Calculated properties

formula, space group, case, theory, calculated lowest direct bandgap [eV], observed
Bi2 I1 Lu1 O4, "P4/mmm, #123", -, WC, 1.848, -
Al1 B1 P1 Sb1, "P3m1, #156", +2.4% axial strain along [0001] at fixed cross-section, PBEsol+SOC, 1.077, -
Al2 As1 Sb1, "P-4m2, #115", +2.4% axial strain along [001] at fixed cross-section, DFT-HSE06, 1.387, -
Al1 As2 B1, "P3m1, #156", -, GLLB-SC, 0.660, -
tetragonal perovskite SrHfO3, -, -, WC, 4.136, "SrHfO3 (Pnma): band gap 6.1 eV (film, spectroscopic ellipsometry)"
Ge1 Pt1 Zr1, "F-43m, #216", biaxially strained by +1% in the (111) plane, DFT-PBE, 1.625, -
Al1 As2 Sc1, "P-4m2, #115", -, DFT-HSE06, 2.148, -
zincblende SiGe, "F-43m, #216", at 1.5 gigapascals, GW (G0W0@PBE), 2.421, -